Simulation summary

Calculations on Au2SnIn [P3m1] with GGA-PBEsol yield a lowest q = 0 optical phonon frequency ν_opt (minus sign if imaginary) of 66.28 cm-1.
With GGA-PBEsol, we obtain for fluorite-type AuGa2 a lowest q = 0 optical phonon frequency ν_opt (minus sign if imaginary) of 142.5 cm-1, an e-ph coupling constant of 0.517 and a 300 K electron mean free path of 11.42 nm. In experiments on it, the electron–phonon coupling constant is 0.442 (fluorite, single crystal, by McMillan's formula, from measured Tc, assuming mu* = 0.1).
Calculations on stishovite (silica) (uniaxial [110] strain of -3.6%) with GGA-PBEsol yield a lowest q = 0 optical phonon frequency ν_opt (minus sign if imaginary) of 208.8 cm-1, an average lattice thermal conductivity at 300 K of 100.7 W m-1 K-1, a κL perpendicular to c at 300 K of 86.83 W m-1 K-1, a phonon thermal conductivity along the c-axis at 300 K of 128.3 W m-1 K-1 and an isotropic average of the lattice thermal conductivity tensor at 300 K in the absence of isotopic disorder of 103.2 W m-1 K-1. Experimentally, unstrained SiO2 (P42/mnm) has a thermal conductivity of 80 W/(m K) (single crystal, 295 K, time-domain thermoreflectance).
Calculations on rocksalt niobium carbide (+2.4% strain along [110], no Poisson relaxation) with PET-OMAD-S (machine-learned potential) yield a lowest q = 0 optical phonon frequency ν_opt (minus sign if imaginary) of 485.7 cm-1.
With GGA-PBEsol, we obtain for orthorhombic AgCuO [Cmme] (uniaxial [001] strain of +2%) a lowest q = 0 optical phonon frequency ν_opt (minus sign if imaginary) of 34.08 cm-1.
Calculations on half-Heusler ZrCoSb [F-43m] with GGA-PBEsol yield a lowest q = 0 optical phonon frequency ν_opt (minus sign if imaginary) of 207.9 cm-1, an average lattice thermal conductivity at 300 K of 23.75 W m-1 K-1 and an isotropic average of the lattice thermal conductivity tensor at 300 K in the absence of isotopic disorder of 25.00 W m-1 K-1. In experiments on it, the thermal conductivity is 19 W/(m K) (polycrystal, 295 K).
With r²SCAN, we obtain for hexagonal close-packed rhenium a lowest q = 0 optical phonon frequency ν_opt (minus sign if imaginary) of 32.98 cm-1.
With PET-MAD-S 1.6 (machine-learned potential), we obtain for hexagonal HfZr2NbN4 [P-6m2] a lowest q = 0 optical phonon frequency ν_opt (minus sign if imaginary) of 105.7 cm-1.